DFT results

compound	space group	system	theory	remark	result	expt.
Ag2HgSnTe4	I-4	-	r2SCAN+rVV10, harmonic, at constant volume	-	constant-volume heat capacity at 298 K (r2SCAN, harmonic approximation) 195.2 J/(mol K)	-
ZnTe	P63mc	-	r2SCAN+rVV10	-	50 K vibrational entropy 13.8 J/(mol K); 100 K vibrational entropy 33.8 J/(mol K); 200 K vibrational entropy 63.0 J/(mol K); 298 K vibrational entropy 81.8 J/(mol K); 600 K vibrational entropy 116.0 J/(mol K); 1000 K vibrational entropy 141.4 J/(mol K)	ZnTe (zincblende, F-43m): standard entropy 77.8 J/(mol K) (298 K)
BaSrBi	P4/nmm, No. 129	-	r2SCAN+rVV10	-	E_hull 45 meV atom⁻¹; E_coh 3.21 eV atom⁻¹; N(EF) 0.04 per eV per atom; bare Sommerfeld coefficient 0.27 mJ/(mol K²); crystallographic density Dx 5.74 g cm⁻³; formation enthalpy with spin-orbit coupling -0.956 eV atom⁻¹	-
MnGa	P2_13, No. 198	lattice parameters set to MnSi values	PBEsol+DMFT	-	linear specific heat coefficient γ 39.02 mJ/(mol K²)	-
CrIr3	Pm-3m, No. 221	+3% axial strain in the [111] direction	PBEsol+DMFT	-	linear specific heat coefficient γ 19.784 mJ/(mol K²)	-
antiperovskite Sc3SnC	-	-	r2SCAN	-	molar heat capacity at constant volume at 50 K 21.0 J/(mol K); molar heat capacity at constant volume at 100 K 57.5 J/(mol K); molar heat capacity at constant volume at 200 K 93.5 J/(mol K); molar heat capacity at constant volume at 298 K 107.5 J/(mol K); molar heat capacity at constant volume at 600 K 120.0 J/(mol K); molar heat capacity at constant volume at 1000 K 123.0 J/(mol K)	-
AgCu2O4	Imma	-	PBEsol+DMFT	-	linear specific heat coefficient γ 12.264 mJ/(mol K²)	-
Ag3O	P-31m, No. 162	-	r2SCAN	-	E_hull 0.0 meV atom⁻¹; E_coh 2.99 eV atom⁻¹; N(EF) 0.14 per eV per atom; bare Sommerfeld coefficient 1.28 mJ/(mol K²); crystallographic density Dx 9.25 g cm⁻³	-
ScCo2Ga2	I4/mmm, No. 139	-	PBEsol+DMFT	-	linear specific heat coefficient γ 8.310 mJ/(mol K²)	-
Ta2CrRu	Fm-3m, No. 225	-	PBEsol+DMFT	-	linear specific heat coefficient γ 3.416 mJ/(mol K²)	-
Sc3SeS2	P-3m1, No. 164	-	r2SCAN, harmonic, at constant volume	-	constant-volume heat capacity at 298 K (r2SCAN, harmonic approximation) 136.8 J/(mol K)	-
YCoRh2C	P4/mmm, No. 123	-	r2SCAN	-	E_hull 129 meV atom⁻¹; E_coh 5.81 eV atom⁻¹; N(EF) 0.30 per eV per atom; bare Sommerfeld coefficient 3.55 mJ/(mol K²); crystallographic density Dx 8.95 g cm⁻³	-
CoAg2Cu3	P3m1, No. 156	-	PBEsol+DMFT	-	linear specific heat coefficient γ 48.492 mJ/(mol K²)	-
PdPtSi2	P2_1/m, No. 11	-	r2SCAN	-	E_hull 0.0 meV atom⁻¹; E_coh 5.39 eV atom⁻¹; N(EF) 0.24 per eV per atom; bare Sommerfeld coefficient 2.24 mJ/(mol K²); crystallographic density Dx 9.94 g cm⁻³; formation enthalpy with spin-orbit coupling -0.603 eV atom⁻¹	-
TaNbVMo	F-43m, No. 216	-	r2SCAN	-	E_hull 69 meV atom⁻¹; E_coh 6.25 eV atom⁻¹; N(EF) 0.90 per eV per atom; bare Sommerfeld coefficient 8.48 mJ/(mol K²); crystallographic density Dx 10.6 g cm⁻³; formation enthalpy with spin-orbit coupling -0.082 eV atom⁻¹	-
Y2Zn3Ga5	Ibam, No. 72	-	r2SCAN	-	E_hull 23 meV atom⁻¹; E_coh 3.17 eV atom⁻¹; N(EF) 0.24 per eV per atom; bare Sommerfeld coefficient 5.6 mJ/(mol K²); crystallographic density Dx 6.63 g cm⁻³	-
zinc-blende cadmium(II) sulfide (CdS)	-	-	r2SCAN	-	molar heat capacity at constant volume at 50 K 17.6 J/(mol K); molar heat capacity at constant volume at 100 K 30.4 J/(mol K); molar heat capacity at constant volume at 200 K 42.6 J/(mol K); molar heat capacity at constant volume at 298 K 46.4 J/(mol K); molar heat capacity at constant volume at 600 K 49.0 J/(mol K); molar heat capacity at constant volume at 1000 K 49.6 J/(mol K)	CdS (wurtzite, P63mc): heat capacity 48.6 J/(mol K) (single crystal, 298 K)
loellingite iron diarsenide (FeAs2)	-	external pressure of 4 GPa	PBEsol	-	frequency of the lowest Γ-point optical mode (negative values denote imaginary frequencies) 130.9 cm^-1; average linear CTE at 300 K 6.726 ppm/K; average Grüneisen parameter at 300 K 1.386; Cp (300 K) 67.29 J/(mol K); 298.15 K entropy 73.83 J/(mol K)	FeAs2 (Pnnm) at ambient pressure: standard entropy 80.1 J/(mol K) (298.15 K, evaluated compilation); FeAs2 (loellingite, Pnnm) at ambient pressure: heat capacity 70.83 J/(mol K) (298 K)
Sc4MgRh2	R-3m, No. 166	-	r2SCAN	-	E_hull 75 meV atom⁻¹; E_coh 4.66 eV atom⁻¹; N(EF) 0.76 per eV per atom; bare Sommerfeld coefficient 12.60 mJ/(mol K²); crystallographic density Dx 4.87 g cm⁻³	-
B-vanadia (V2O5)	-	-	r2SCAN	-	50 K vibrational entropy 3.5 J/(mol K); 100 K vibrational entropy 18.2 J/(mol K); 200 K vibrational entropy 63.7 J/(mol K); 298 K vibrational entropy 107.1 J/(mol K); 600 K vibrational entropy 206.5 J/(mol K); 1000 K vibrational entropy 289.8 J/(mol K)	V2O5 (Pmmn): standard entropy 31.3 cal/(mol K) (298.15 K)
Rh2IrIn4	R-3m, No. 166	-	r2SCAN	-	E_hull 38 meV atom⁻¹; E_coh 4.33 eV atom⁻¹; N(EF) 0.47 per eV per atom; bare Sommerfeld coefficient 7.77 mJ/(mol K²); crystallographic density Dx 11.08 g cm⁻³; formation enthalpy with spin-orbit coupling -0.381 eV atom⁻¹	-
NiAl3 with 12 of 24 Al atoms replaced by Sb	-	-	r2SCAN	it fails the test of stability	ΔV/V on formation from the elements -5.91 %; heat of formation -0.0768 eV/atom; formation energy relative to competing phases 0.33 eV/atom	-
La5Bi4As	I4/mmm, No. 139	-	r2SCAN+rVV10	-	E_hull 31 meV atom⁻¹; E_coh 4.82 eV atom⁻¹; N(EF) 0.08 per eV per atom; bare Sommerfeld coefficient 1.9 mJ/(mol K²); crystallographic density Dx 7.62 g cm⁻³; formation enthalpy with spin-orbit coupling -1.377 eV atom⁻¹	-
La6ScSe8	Fm-3m, No. 225	-	r2SCAN+rVV10	-	E_hull 30 meV atom⁻¹; E_coh 5.63 eV atom⁻¹; N(EF) 0.50 per eV per atom; bare Sommerfeld coefficient 17.7 mJ/(mol K²); crystallographic density Dx 5.74 g cm⁻³	-
Pd3Al	Pm-3m	-	PBEsol+DMFT	-	linear specific heat coefficient γ 5.996 mJ/(mol K²)	-
C15 Laves phase BaRh2	-	-	r2SCAN	-	molar heat capacity at constant volume at 50 K 40.5 J/(mol K); molar heat capacity at constant volume at 100 K 62.7 J/(mol K); molar heat capacity at constant volume at 200 K 71.4 J/(mol K); molar heat capacity at constant volume at 298 K 73.2 J/(mol K); molar heat capacity at constant volume at 600 K 74.4 J/(mol K); molar heat capacity at constant volume at 1000 K 74.7 J/(mol K)	-
CrCo3	Pm-3m, No. 221	-	PBEsol+DMFT	-	linear specific heat coefficient γ 19.980 mJ/(mol K²)	-
CdGa4As4Se	R3m, No. 160	-	r2SCAN	-	molar heat capacity at constant volume at 50 K 76 J/(mol K); molar heat capacity at constant volume at 100 K 155 J/(mol K); molar heat capacity at constant volume at 200 K 217 J/(mol K); molar heat capacity at constant volume at 298 K 234 J/(mol K); molar heat capacity at constant volume at 600 K 245 J/(mol K); molar heat capacity at constant volume at 1000 K 248 J/(mol K)	-
La6In2O	Fm-3m	-	r2SCAN	-	E_hull 93 meV atom⁻¹; E_coh 4.44 eV atom⁻¹; N(EF) 0.77 per eV per atom; bare Sommerfeld coefficient 16.29 mJ/(mol K²); crystallographic density Dx 6.62 g cm⁻³	-
NpZn3P3	P6_3/mmc, No. 194	-	r2SCAN	-	E_hull 0.0 meV atom⁻¹; E_coh 3.39 eV atom⁻¹; N(EF) 0.07 per eV per atom; bare Sommerfeld coefficient 1.12 mJ/(mol K²); crystallographic density Dx 6.38 g cm⁻³; formation enthalpy with spin-orbit coupling -0.660 eV atom⁻¹	-
Pd6GeSb2	P-62m, No. 189	-	r2SCAN	-	E_hull 8 meV atom⁻¹; E_coh 4.19 eV atom⁻¹; N(EF) 0.48 per eV per atom; bare Sommerfeld coefficient 10.08 mJ/(mol K²); crystallographic density Dx 10.52 g cm⁻³; formation enthalpy with spin-orbit coupling -0.457 eV atom⁻¹	-
ZrRuIrSi2	I-4m2, No. 119	-	PBEsol+DMFT	-	linear specific heat coefficient γ 4.655 mJ/(mol K²)	-